Calculated properties

crystal  space group  method  result  observed
tetragonal Au$_2$ScCa  P4/mmm  r2SCAN  Ca 3d contribution to N(E$_F$) in states per eV per Ca atom 0.33; Sc 3d contribution to N(E$_F$) in states per eV per Sc atom 1.13; Au 5d contribution to N(E$_F$) in states per eV per Au atom 0.077  -
monoclinic ordered Sn$_{0.25}$Ge$_{0.75}$O$_2$  C2/m  HSE06+BSE  BSE refractive index at 589 nm 2.015  -
cubic NbBaS$_3$  Pm-3m  r2SCAN  ħω_p (intraband, unscreened) 4.06 eV; ħω of the lowest plasmon 1.31 eV; width of the transparency window above the plasmon 0.35 eV; solar absorptance of an opaque sample 58 %; visible light transmittance of a 10 nm film 52 %; average interband contribution to Im(ε) in the 800–2500 nm range 0.41  -
monoclinic CoC$_6$O$_2$N$_6$H$_8$  C2/m  r²SCAN+rVV10  atomic volume 10.4 Å3/atom  volume 10.98 Å³/atom (293 K, diffraction)
monoclinic Au$_2$Ba$_3$P$_4$  C2/m  r²SCAN+rVV10  DOS at the Fermi level 0.36 per eV per atom  -
monoclinic FeCsAsF$_6$  C2  r²SCAN+U  atomic volume 19.0 Å3/atom  -
monoclinic C$_{14}$H$_{12}$Cl$_4$Sn  C2/c  r²SCAN+rVV10  electron effective mass for density of states calculations 3.0 mₑ; effective conduction band density of states (300 K) 1.3e+20 cm^-3; energy separation between the two lowest conduction bands 0.00 eV; hole effective mass m$_p$* 3.1 mₑ; hole DOS effective mass 4.3 mₑ; effective density of states at the valence band edge at 300 K 2.3e+20 cm^-3  -
tetragonal Al$_4$PdSi  I4$_1$/amd  r2SCAN  interband contribution to ε$_2$ at 3 eV 21; interband contribution to ε$_2$ at 5 eV 6.3  -